First-principles data

Q: What does DFT-r2SCAN give for alpha-BaZr(PO4)2?
A: The volume is 15.0 Å³/atom.

Q: What does DFT-r2SCAN give for tetragonal Mg2Rh4InSn [No. 123]?
A: The volume is 15.5 Å³/atom.

Task: estimate the HSEsol result for TiNi2Ga [P4/mmm].
Answer: volume 12.4 Å³/atom
Experimentally, TiNi2Ga (Fm-3m) has a volume of 12.71 Å³/atom (diffraction).

Q: What does r2SCAN+U give for orthorhombic Ra2LuMoO6 [No. 71]?
A: The volume is 15.0 Å³/atom.